Computed values

rVV10 run on C7H8S [P21], +3.6% biaxial strain in the (010) plane finished: atomic volume = 10 Å³/atom
DFT-r2SCAN run on ZrCoSi3 [Cmmm] finished: atomic volume = 15 Å³/atom
r²SCAN+U run on nickel fluorosilicate (NiSiF6) [R-3] finished: atomic volume = 11 Å³/atom
DFT-r2SCAN run on Fe3CoB2 [Fmm2] finished: atomic volume = 9 Å³/atom
DFT-HSE06 run on Nb4VCrC2N4 [Cm], -3% biaxial strain in the (100) plane finished: atomic volume = 10 Å³/atom
DFT-r2SCAN run on Sr3In3Sn [C2/m] finished: atomic volume = 34 Å³/atom
DFT-r2SCAN run on YMg7Ag5 [Imm2] finished: atomic volume = 20 Å³/atom
DFT (LDA) run on delafossite ScCuO2 [R-3m] finished: atomic volume = 12 Å³/atom; vs experiment: volume 12.75 Å³/atom (diffraction)
DFT-r2SCAN run on CsKMo3O10 [P-1] finished: atomic volume = 17 Å³/atom; vs experiment: volume 16.22 Å³/atom (293 K, diffraction)
DFT-HSE06 run on TaW3N4 [C2] finished: atomic volume = 10 Å³/atom
r²SCAN+rVV10 run on C17H15NNiO5S [P-1] finished: atomic volume = 10 Å³/atom
r²SCAN+rVV10 run on Ba7Sb2Te4 [P1] finished: atomic volume = 43 Å³/atom
DFT-HSE06 run on IrRhAl2 [Fm-3m] finished: atomic volume = 13 Å³/atom
DFT-PBEsol run on rubidium auride (RbAu) [Fm-3m] finished: atomic volume = 41 Å³/atom; vs experiment: RbAu (Pm-3m): volume 34.41 Å³/atom (293 K, diffraction)
vdW-DF3-opt1 run on Ba2ZnSeO6 [Fm-3m], +2.4% biaxial strain in the (001) plane finished: atomic volume = 13 Å³/atom
DFT-r2SCAN run on NbVIr6 [P-6m2] finished: atomic volume = 14 Å³/atom
DFT-r2SCAN run on Ac2PH2Br [P-3m1] finished: atomic volume = 23 Å³/atom
PET-OMAD-S+D3(BJ) (machine-learned potential) run on TiAs2S6 [R3], +0.75% biaxial strain in the (0001) plane finished: atomic volume = 21 Å³/atom
DFT-r2SCAN run on CaPb2Te3 [Immm] finished: atomic volume = 34 Å³/atom
DFT-r2SCAN run on Zr3FeIr2 [Cmmm] finished: atomic volume = 17 Å³/atom
DFT-PBEsol run on Pb2SnS3 [Pmmn] finished: atomic volume = 25 Å³/atom
DFT-HSE06 run on SnSi3 [I-42d] finished: atomic volume = 23 Å³/atom
DFT-r2SCAN run on Co13Ga3 [Amm2] finished: atomic volume = 11 Å³/atom
r²SCAN+rVV10 run on BaAl2Te4 [I422] finished: atomic volume = 35 Å³/atom; vs experiment: BaAl2Te4 (P4/nbm): volume 34.77 Å³/atom (diffraction)